Computed values

Experiment gives CoSi2 (Fm-3m) a Sommerfeld coefficient of 3.69 mJ/(mol K²) (low-temperature specific heat). r2SCAN+DMFT at 600 K with a fixed double counting, paramagnetic gives fluorite-type CoSi2 (double counting: fixed, bands: r2scan, kelvin: 600) a band gap of the paramagnetic state from DMFT of 0.0 eV, a DMFT mass enhancement 1/Z of 1.10, a Sommerfeld coefficient γ per formula unit from DMFT of 2.3 mJ/(mol K²), a maximum single-axis long-lived local moment of the paramagnetic phase from DMFT of 0.00 μ_B and a maximum root-mean-square z component of the instantaneous local moment in DMFT of 1.24 μ_B.
Measurements on V2GeC (P63/mmc) find a band gap of 0 eV (MAX phase, a metal, no gap) and a Sommerfeld coefficient of 19 mJ/(mol K²) (MAX phase, low-temperature heat capacity). r2SCAN+DMFT at 600 K with a fixed double counting, paramagnetic predicts that V2GeC in P63/mmc has a band gap of the paramagnetic state from DMFT of 0.0 eV, a DMFT mass enhancement 1/Z of 1.20, a Sommerfeld coefficient γ per formula unit from DMFT of 7.3 mJ/(mol K²), a maximum root-mean-square z component of the instantaneous local moment in DMFT of 1.77 μ_B and a maximum single-axis long-lived local moment of the paramagnetic phase from DMFT of 0.10 μ_B.
Experimentally, LaFe4Sb12 (Im-3) has a band gap of 0 eV (a metal, no gap) and a Sommerfeld coefficient of 122.1 mJ/(mol K²) (at low temperatures, by thermal-relaxation calorimetry, on a polycrystal). r2SCAN+DMFT at 600 K with U = 4.3 eV, J = 0.62 eV and a fixed double counting, paramagnetic gives filled skutterudite LaFe4Sb12 (u: 4.3, j: 0.62, double counting: fixed, bands: r2scan, kelvin: 600) a band gap of the paramagnetic state from DMFT of 0.0 eV, a DMFT mass enhancement 1/Z of 1.30, a Sommerfeld coefficient γ per formula unit from DMFT of 41.1 mJ/(mol K²), a maximum single-axis long-lived local moment of the paramagnetic phase from DMFT of 0.29 μ_B and a maximum root-mean-square z component of the instantaneous local moment in DMFT of 1.567 μ_B.
In the lab, MoB (I41/amd) shows a band gap of 0 eV (α, metallic, no gap). In the lab, MoB (phase not stated) shows a Sommerfeld coefficient of 2.32 mJ/(mol K²). PBEsol+DMFT at 600 K with a fixed double counting, paramagnetic predicts that tetragonal MoB has a band gap of the paramagnetic state from DMFT of 0.0 eV, a DMFT mass enhancement 1/Z of 1.08, a Sommerfeld coefficient γ per formula unit from DMFT of 1.6 mJ/(mol K²), a maximum root-mean-square z component of the instantaneous local moment in DMFT of 1.72 μ_B and a maximum single-axis long-lived local moment of the paramagnetic phase from DMFT of 0.02 μ_B.
As measured, Ti2Co (Fd-3m) has a band gap of 0 eV (a metal, no gap) and a Sommerfeld coefficient of 5.85 mJ/(mol K²) (by heat capacity, on a single crystal). PBEsol+DMFT at 600 K with J = 0 eV and a fixed double counting, paramagnetic gives Ti2Co in Fd-3m, cubic (j: 0.0, double counting: fixed, bands: pbesol, kelvin: 600) a band gap of the paramagnetic state from DMFT of 0.0 eV, a DMFT mass enhancement 1/Z of 1.18, a Sommerfeld coefficient γ per formula unit from DMFT of 11.0 mJ/(mol K²), a maximum single-axis long-lived local moment of the paramagnetic phase from DMFT of 0.10 μ_B and a maximum root-mean-square z component of the instantaneous local moment in DMFT of 1.50 μ_B.
Measurements on Ti2AlN (P63/mmc) find a band gap of 0 eV (MAX phase, a metal, no gap) and a Sommerfeld coefficient of 5.92 mJ/(mol K²) (MAX phase, low-temperature heat capacity). PBEsol+DMFT at 600 K with a fixed double counting, paramagnetic gives MAX-phase Ti2AlN a band gap of the paramagnetic state from DMFT of 0.0 eV, a DMFT mass enhancement 1/Z of 1.16, a Sommerfeld coefficient γ per formula unit from DMFT of 5.2 mJ/(mol K²), a maximum root-mean-square z component of the instantaneous local moment in DMFT of 1.55 μ_B and a maximum single-axis long-lived local moment of the paramagnetic phase from DMFT of 0.07 μ_B.
As measured, VN (B1, Fm-3m) has a Sommerfeld coefficient of 8.6 mJ/(mol K²) (low-temperature specific heat). As measured, VN (NaCl type, Fm-3m) has a band gap of 0 eV (a metal, no gap). PBEsol+DMFT at 600 K with a fixed double counting, paramagnetic gives cubic VN (double counting: fixed, bands: pbesol, kelvin: 600) a band gap of the paramagnetic state from DMFT of 0.0 eV, a DMFT mass enhancement 1/Z of 1.58, a Sommerfeld coefficient γ per formula unit from DMFT of 6.5 mJ/(mol K²), a maximum single-axis long-lived local moment of the paramagnetic phase from DMFT of 0.45 μ_B and a maximum root-mean-square z component of the instantaneous local moment in DMFT of 1.81 μ_B.
Measurements on Pt0.5Ni0.5 (alloy, disordered fcc, Fm-3m) find a band gap of 0 eV (a metal, no gap) and a Sommerfeld coefficient of 12.81 mJ/(mol K²) (polycrystal, disordered, low-temperature specific heat). r2SCAN+DMFT at 600 K with a fixed double counting, paramagnetic predicts that NiPt in I41/amd, tetragonal (double counting: fixed, bands: r2scan, kelvin: 600) has a band gap of the paramagnetic state from DMFT of 0.0 eV, a DMFT mass enhancement 1/Z of 1.50, a Sommerfeld coefficient γ per formula unit from DMFT of 13.8 mJ/(mol K²), a maximum single-axis long-lived local moment of the paramagnetic phase from DMFT of 0.28 μ_B and a maximum root-mean-square z component of the instantaneous local moment in DMFT of 1.04 μ_B.
Experiment gives NiS (NiAs type, P63/mmc) a Sommerfeld coefficient of 6 mJ/(mol K²) (approximate, metallic high-temperature or high-pressure phase). Experiment gives NiS (hexagonal NiAs-type, low-temperature phase, P63/mmc) a band gap of 0.15 eV (single crystal, optical reflectivity). PBEsol+DMFT at 600 K, paramagnetic gives alpha-NiS (double counting: following, kelvin: 600) a band gap of the paramagnetic state from DMFT of 0.0 eV, a DMFT mass enhancement 1/Z of 1.60, a Sommerfeld coefficient γ per formula unit from DMFT of 4.6 mJ/(mol K²), a maximum single-axis long-lived local moment of the paramagnetic phase from DMFT of 0.20 μ_B and a maximum root-mean-square z component of the instantaneous local moment in DMFT of 1.11 μ_B.
As measured, TiB2 (P6/mmm) has a band gap of 0 eV (a metal, no gap) and a Sommerfeld coefficient of 1.401 mJ/(mol K²). PBEsol+DMFT at 600 K with a fixed double counting, paramagnetic predicts that AlB2-type TiB2 in P6/mmm has a band gap of the paramagnetic state from DMFT of 0.0 eV, a DMFT mass enhancement 1/Z of 1.11, a Sommerfeld coefficient γ per formula unit from DMFT of 1.1 mJ/(mol K²), a maximum root-mean-square z component of the instantaneous local moment in DMFT of 1.56 μ_B and a maximum single-axis long-lived local moment of the paramagnetic phase from DMFT of 0.04 μ_B.
As measured, NbAs (I41md) has a band gap of 0 eV (metallic, no gap) and a Sommerfeld coefficient of 0.09 mJ/(mol K²) (below 7 K, by thermal relaxation calorimetry, on three single crystals together). PBEsol+DMFT at 600 K with a fixed double counting, paramagnetic predicts that NbAs in I41md, tetragonal has a band gap of the paramagnetic state from DMFT of 0.0 eV, a DMFT mass enhancement 1/Z of 1.09, a Sommerfeld coefficient γ per formula unit from DMFT of 0.4 mJ/(mol K²), a DMFT instantaneous local magnetic moment of 1.73 μ_B and a DMFT persistent local moment of 0.02 μ_B.
In experiments on TiSi2 (Fddd), the band gap is 0 eV (a metal, no gap) and the Sommerfeld coefficient is 3.36 mJ/(mol K²) (from 1.6 to 22 K, from the heat capacity, on a single crystal). PBEsol+DMFT at 600 K with a fixed double counting, paramagnetic gives C54 TiSi2 in Fddd, orthorhombic a band gap of the paramagnetic state from DMFT of 0.0 eV, a DMFT mass enhancement 1/Z of 1.11, a Sommerfeld coefficient γ per formula unit from DMFT of 2.9 mJ/(mol K²), a maximum root-mean-square z component of the instantaneous local moment in DMFT of 1.64 μ_B and a maximum single-axis long-lived local moment of the paramagnetic phase from DMFT of 0.07 μ_B.
When Ta2AlC (P63/mmc) is measured, the band gap is 0 eV (211 MAX phase, a metal, no gap) and the Sommerfeld coefficient is 7.08 mJ/(mol K²) (211 MAX phase, low-temperature heat capacity). PBEsol+DMFT at 600 K with a fixed double counting, paramagnetic predicts that Ta2AlC MAX phase in P63/mmc has a band gap of the paramagnetic state from DMFT of 0.0 eV, a DMFT mass enhancement 1/Z of 1.06, a Sommerfeld coefficient γ per formula unit from DMFT of 3.3 mJ/(mol K²), a maximum root-mean-square z component of the instantaneous local moment in DMFT of 1.66 μ_B and a maximum single-axis long-lived local moment of the paramagnetic phase from DMFT of 0.04 μ_B.